First-principles data

Compound, Space group, System, Functional, Remark, Result, measured
Y5AgSe8, F-43m, at 600 K, r2SCAN+rVV10, -, phononic part of the thermal conductivity 0.88 W/m·K; κ_L (isotopically pure) 0.88 W/m·K; lattice thermal conductivity κ_L for 100 nm grains 0.72 W/m·K; lattice thermal diffusivity 0.62 mm²/s; constant-volume heat capacity 1.41 MJ/(m³ K); heat-capacity-weighted relative anharmonic linewidth (% of phonon frequency) 5.4, -
Sc3Al5O12, Ia-3d, at 600 K, DFT (r2SCAN), -, phononic part of the thermal conductivity 3.6 W/m·K; κ_L (isotopically pure) 3.7 W/m·K; lattice thermal conductivity κ_L for 100 nm grains 3.3 W/m·K; lattice thermal diffusivity 0.97 mm²/s; constant-volume heat capacity 3.73 MJ/(m³ K); heat-capacity-weighted relative anharmonic linewidth (% of phonon frequency) 5.8, -
Ag2Al2Te3S, C2, absolute temperature 300 K, r2SCAN+rVV10, -, phonon thermal conductivity along the a axis 0.99 W/m·K; b-axis lattice thermal conductivity 1.0 W/m·K; κ_ph ∥ c 0.97 W/m·K, -
SrV3O7, Pnma, absolute temperature 300 K, r2SCAN+U, -, phononic part of the thermal conductivity 3.2 W/m·K; κ_L (isotopically pure) 3.2 W/m·K; lattice thermal conductivity κ_L for 100 nm grains 2.6 W/m·K; lattice thermal diffusivity 1.4 mm²/s; constant-volume heat capacity 2.22 MJ/(m³ K); heat-capacity-weighted relative anharmonic linewidth (% of phonon frequency) 2.0, -
Ti6Ge5, Ibam, at 600 K, DFT (r2SCAN), "metallic, and in good metals electrons carry most of the heat; by r2SCAN, their part is 4.2 W/(m K) at 300 K; the lattice part leaves out scattering by electrons, so may be too high", phononic part of the thermal conductivity 3.0 W/m·K; κ_L (isotopically pure) 3.1 W/m·K; lattice thermal conductivity κ_L for 100 nm grains 2.5 W/m·K; lattice thermal diffusivity 1.2 mm²/s; constant-volume heat capacity 2.55 MJ/(m³ K); heat-capacity-weighted relative anharmonic linewidth (% of phonon frequency) 1.5, -
BaCo(SeO3)2, Pnma, absolute temperature 300 K, r2SCAN+U, -, phononic part of the thermal conductivity 1.7 W/m·K; κ_L (isotopically pure) 1.7 W/m·K; lattice thermal conductivity κ_L for 100 nm grains 1.4 W/m·K; lattice thermal diffusivity 0.77 mm²/s; constant-volume heat capacity 2.16 MJ/(m³ K); heat-capacity-weighted relative anharmonic linewidth (% of phonon frequency) 4.2, -
tin(IV) sulfide, Fd-3m, absolute temperature 300 K, DFT (r2SCAN), -, phononic part of the thermal conductivity 6.5 W/m·K; κ_L (isotopically pure) 6.6 W/m·K; lattice thermal conductivity κ_L for 100 nm grains 3.3 W/m·K; lattice thermal diffusivity 4.1 mm²/s; constant-volume heat capacity 1.59 MJ/(m³ K); heat-capacity-weighted relative anharmonic linewidth (% of phonon frequency) 1.9, "SnS2 (P-3m1): thermal conductivity = 3.45 W/(m K) (nanostructure, 16 nm, in the basal plane, 295 K, microfabricated thermoelectric measurement platform)"
Zn8Se7S, F-43m, absolute temperature 600 K, DFT (r2SCAN), -, phononic part of the thermal conductivity 6.5 W/m·K; κ_L (isotopically pure) 6.6 W/m·K; lattice thermal conductivity κ_L for 100 nm grains 3.8 W/m·K; lattice thermal diffusivity 3.6 mm²/s; constant-volume heat capacity 1.83 MJ/(m³ K); heat-capacity-weighted relative anharmonic linewidth (% of phonon frequency) 3.2, -
LiBeBO3, P-1, at 300 K, DFT (r2SCAN), -, phononic part of the thermal conductivity 21 W/m·K; κ_L (isotopically pure) 21 W/m·K; lattice thermal conductivity κ_L for 100 nm grains 12 W/m·K; lattice thermal diffusivity 7.5 mm²/s; constant-volume heat capacity 2.76 MJ/(m³ K); heat-capacity-weighted relative anharmonic linewidth (% of phonon frequency) 1.2, -
Al5C3N, P6_3mc, absolute temperature 300 K, DFT (r2SCAN), -, phononic part of the thermal conductivity 26 W/m·K; κ_L (isotopically pure) 26 W/m·K; lattice thermal conductivity κ_L for 100 nm grains 16 W/m·K; lattice thermal diffusivity 11 mm²/s; constant-volume heat capacity 2.39 MJ/(m³ K); heat-capacity-weighted relative anharmonic linewidth (% of phonon frequency) 0.93, -
zhangpeishanite (barium fluoride chloride), -, absolute temperature 300 K, DFT (r2SCAN), -, phonon thermal conductivity along the a axis 3.3 W/m·K; b-axis lattice thermal conductivity 3.3 W/m·K; κ_ph ∥ c 2.2 W/m·K, -
Ba2CoSi2O7, C2/c, absolute temperature 300 K, r2SCAN+U, -, phononic part of the thermal conductivity 2.8 W/m·K; κ_L (isotopically pure) 2.8 W/m·K; lattice thermal conductivity κ_L for 100 nm grains 2.1 W/m·K; lattice thermal diffusivity 1.4 mm²/s; constant-volume heat capacity 2.00 MJ/(m³ K); heat-capacity-weighted relative anharmonic linewidth (% of phonon frequency) 2.7, -
Al2SbP, P-4m2, absolute temperature 300 K, r2SCAN+rVV10, -, phononic part of the thermal conductivity 44 W/m·K; κ_L (isotopically pure) 45 W/m·K; lattice thermal conductivity κ_L for 100 nm grains 15 W/m·K; lattice thermal diffusivity 29 mm²/s; constant-volume heat capacity 1.48 MJ/(m³ K); heat-capacity-weighted relative anharmonic linewidth (% of phonon frequency) 0.37, -
niobium iron antimonide half-Heusler, -, absolute temperature 600 K, DFT (r2SCAN), -, phononic part of the thermal conductivity 15 W/m·K; κ_L (isotopically pure) 15 W/m·K; lattice thermal conductivity κ_L for 100 nm grains 11 W/m·K; lattice thermal diffusivity 6.2 mm²/s; constant-volume heat capacity 2.34 MJ/(m³ K); heat-capacity-weighted relative anharmonic linewidth (% of phonon frequency) 1.0, -
CaY2S4, Pnma, absolute temperature 600 K, DFT (r2SCAN), -, phononic part of the thermal conductivity 1.8 W/m·K; κ_L (isotopically pure) 1.9 W/m·K; lattice thermal conductivity κ_L for 100 nm grains 1.5 W/m·K; lattice thermal diffusivity 1.1 mm²/s; constant-volume heat capacity 1.71 MJ/(m³ K); heat-capacity-weighted relative anharmonic linewidth (% of phonon frequency) 3.4, -
La2MnGaO6, P2_1/c, absolute temperature 600 K, r2SCAN+U, -, phonon thermal conductivity along the a axis 2.7 W/m·K; b-axis lattice thermal conductivity 2.4 W/m·K; κ_ph ∥ c 2.5 W/m·K, -
MnGeO4, Cmmm, absolute temperature 600 K, r2SCAN+U, -, phonon thermal conductivity along the a axis 17 W/m·K; b-axis lattice thermal conductivity 15 W/m·K; κ_ph ∥ c 29 W/m·K, -
EuCrTeO6, P-31c, absolute temperature 300 K, DFT (r2SCAN), -, phonon thermal conductivity along the a axis 9.2 W/m·K; b-axis lattice thermal conductivity 9.2 W/m·K; κ_ph ∥ c 7.4 W/m·K, -
Mg2Te2O7, Cm, absolute temperature 300 K, DFT (r2SCAN), -, phonon thermal conductivity along the a axis 4.5 W/m·K; b-axis lattice thermal conductivity 3.2 W/m·K; κ_ph ∥ c 3.0 W/m·K, -
HfP2S6, P4_2/m, absolute temperature 300 K, DFT (r2SCAN), -, phononic part of the thermal conductivity 1.4 W/m·K; κ_L (isotopically pure) 1.4 W/m·K; lattice thermal conductivity κ_L for 100 nm grains 0.93 W/m·K; lattice thermal diffusivity 0.99 mm²/s; constant-volume heat capacity 1.44 MJ/(m³ K); heat-capacity-weighted relative anharmonic linewidth (% of phonon frequency) 4.0, -
Ac4O2S3F2, P-3m1, absolute temperature 300 K, DFT (r2SCAN), -, phonon thermal conductivity along the a axis 5.2 W/m·K; b-axis lattice thermal conductivity 5.2 W/m·K; κ_ph ∥ c 2.7 W/m·K, -
bismuth tantalate, Pnna, absolute temperature 300 K, DFT (r2SCAN), -, phonon thermal conductivity along the a axis 4.2 W/m·K; b-axis lattice thermal conductivity 3.2 W/m·K; κ_ph ∥ c 3.1 W/m·K, -
AlSiP, P3m1, at 300 K, DFT (r2SCAN), -, phonon thermal conductivity along the a axis 97 W/m·K; b-axis lattice thermal conductivity 97 W/m·K; κ_ph ∥ c 84 W/m·K, -
KPrF4, Pnma, absolute temperature 300 K, DFT (r2SCAN), -, phonon thermal conductivity along the a axis 2.4 W/m·K; b-axis lattice thermal conductivity 3.9 W/m·K; κ_ph ∥ c 1.5 W/m·K, -
Ni7PtSi8, P-1, at 300 K, DFT (r2SCAN), "metallic, and in good metals electrons carry most of the heat; the lattice part leaves out scattering by electrons, so may be too high", phonon thermal conductivity along the a axis 5.1 W/m·K; b-axis lattice thermal conductivity 5.1 W/m·K; κ_ph ∥ c 4.7 W/m·K, -
thortveitite-type scandium disilicate, -, absolute temperature 600 K, DFT (r2SCAN), -, phonon thermal conductivity along the a axis 5.0 W/m·K; b-axis lattice thermal conductivity 4.5 W/m·K; κ_ph ∥ c 5.1 W/m·K, -
Nd2SiO5, P21/c, at 600 K, DFT (r2SCAN), -, phonon thermal conductivity along the a axis 2.0 W/m·K; b-axis lattice thermal conductivity 1.7 W/m·K; κ_ph ∥ c 2.1 W/m·K, -
O3-type sodium cobalt oxide, -, absolute temperature 600 K, r2SCAN+U, -, phonon thermal conductivity along the a axis 22 W/m·K; b-axis lattice thermal conductivity 22 W/m·K; κ_ph ∥ c 6.9 W/m·K, -
tellurium dioxide, P-1, absolute temperature 300 K, r2SCAN+rVV10, -, phonon thermal conductivity along the a axis 1.8 W/m·K; b-axis lattice thermal conductivity 3.0 W/m·K; κ_ph ∥ c 2.7 W/m·K, "TeO2 (paratellurite, P41212): thermal conductivity = 3 W/(m K) (in the basal plane), thermal conductivity = 3 W/(m K) (single crystal)"
CdIn2Se4, P-42m, at 300 K, r2SCAN+rVV10, -, phonon thermal conductivity along the a axis 4.8 W/m·K; b-axis lattice thermal conductivity 4.8 W/m·K; κ_ph ∥ c 3.2 W/m·K, -
strontium tetraborate, Pmn2_1, absolute temperature 600 K, DFT (r2SCAN), -, phonon thermal conductivity along the a axis 5.8 W/m·K; b-axis lattice thermal conductivity 7.3 W/m·K; κ_ph ∥ c 7.4 W/m·K, -
MnScIrO6, P-31c, absolute temperature 300 K, r2SCAN+U, "metallic, and in good metals electrons carry most of the heat; the lattice part leaves out scattering by electrons, so may be too high", phonon thermal conductivity along the a axis 7.5 W/m·K; b-axis lattice thermal conductivity 7.5 W/m·K; κ_ph ∥ c 6.1 W/m·K, -